Calculated properties

tetragonal Al$_{4}$IrLaSi$_{2}$ (P4/mmm) by r2SCAN -> shear modulus 61 GPa, Young's modulus 154 GPa
orthorhombic CaCsP$_{3}$O$_{9}$ (Pnma) by r²SCAN+rVV10 -> shear modulus 21 GPa, Young's modulus 52 GPa
LiCrTi2O6 (R3) by r2SCAN -> shear modulus 80 GPa, Young's modulus 206 GPa
CaBeGe (P4/nmm) by r2SCAN -> shear modulus 48 GPa, Young's modulus 115 GPa
fluorite protactinium dioxide by r2SCAN -> shear modulus 111 GPa, Young's modulus 284 GPa
cubic ruthenium diselenide by r²SCAN+rVV10 -> shear modulus 106 GPa, Young's modulus 259 GPa
hexagonal CuKP (P6$_{3}$/mmc) by r2SCAN -> shear modulus 22 GPa, Young's modulus 58 GPa
tetragonal ZrScN$_{2}$ (I4$_{1}$/amd) by r2SCAN -> shear modulus 179 GPa, Young's modulus 430 GPa
tetragonal Ga$_{8}$CoSc$_{2}$ (P4/mmm) by r2SCAN -> shear modulus 53.9 GPa, Young's modulus 136 GPa
monoclinic AlMgNaF$_{6}$ (P2$_{1}$) by r2SCAN -> shear modulus 43 GPa, Young's modulus 104 GPa
CsAuBiAs (Cmc21) by r²SCAN+rVV10 -> shear modulus 7.8 GPa, Young's modulus 21 GPa
orthorhombic Al$_{2}$ReW (Pmma) by r2SCAN -> shear modulus 154.6 GPa, Young's modulus 375 GPa
HgB2O3F2 (C2) by r²SCAN+rVV10 -> shear modulus 64 GPa, Young's modulus 162 GPa
D019 GaTi$_{3}$ (P6$_{3}$/mmc) by PBE -> shear modulus 56 GPa, Young's modulus 144 GPa
hexagonal Ga$_{4}$Ni$_{5}$Nb (P6$_{3}$/mmc) by r2SCAN -> shear modulus 58 GPa, Young's modulus 156 GPa
orthorhombic Mg$_{7}$Dy (Cmcm) by PBE -> shear modulus 18 GPa, Young's modulus 47 GPa
orthorhombic AlNiY$_{2}$ (Amm2) by r2SCAN -> shear modulus 13 GPa, Young's modulus 38 GPa
rhombohedral Ag$_{4}$PdEu (R3m) by r2SCAN -> shear modulus 33 GPa, Young's modulus 88 GPa
rhombohedral Al$_{2}$Sc$_{2}$ZnO$_{7}$ (R3m) by r2SCAN -> shear modulus 85 GPa, Young's modulus 223 GPa
hexagonal Ga$_{3}$RuNi$_{2}$Y$_{3}$ (P-62m) by r2SCAN -> shear modulus 36 GPa, Young's modulus 97 GPa
trigonal boron phosphide (P3m1) by r2SCAN -> shear modulus 174 GPa, Young's modulus 389 GPa; vs experimental value: BP (F-43m): shear modulus = 136 GPa, Young's modulus = 362 GPa (polycrystal, nanoindentation)
tetragonal PbTlF$_{3}$ (P4/nmm) by r²SCAN+rVV10 -> shear modulus 16 GPa, Young's modulus 41 GPa
YMgBC2 (C2/m), no spin by r2SCAN -> shear modulus 55 GPa, Young's modulus 141 GPa
orthorhombic potassium triborate (P2$_{1}$2$_{1}$2$_{1}$) by r²SCAN+rVV10 -> shear modulus 17.1 GPa, Young's modulus 44 GPa
orthorhombic cadmium uranate (Cmmm) by r²SCAN+rVV10 -> shear modulus 45 GPa, Young's modulus 121 GPa
hexagonal Ru$_{6}$SrBAs$_{3}$ (P-6m2) by PBE -> shear modulus 76 GPa, Young's modulus 201 GPa
SnPbRb2Po4 (#121) by r²SCAN+rVV10 -> shear modulus 7.7 GPa, Young's modulus 20.2 GPa
orthorhombic FeBa$_{2}$N$_{3}$ (Cmce) by r2SCAN -> shear modulus 36 GPa, Young's modulus 94 GPa
NaAl2F7 (Cmcm) by r2SCAN -> shear modulus 54.9 GPa, Young's modulus 138 GPa
cubic Ni$_{2}$Ta (Fd-3m), spin-paired calculation by r2SCAN -> shear modulus 106 GPa, Young's modulus 277 GPa
MgB2O4 (P-1) by r²SCAN+rVV10 -> shear modulus 38.1 GPa, Young's modulus 98.2 GPa
orthorhombic calcium zirconium oxide by r2SCAN -> shear modulus 94 GPa, Young's modulus 236 GPa; vs experimental value: Young's modulus = 180 GPa (ceramic)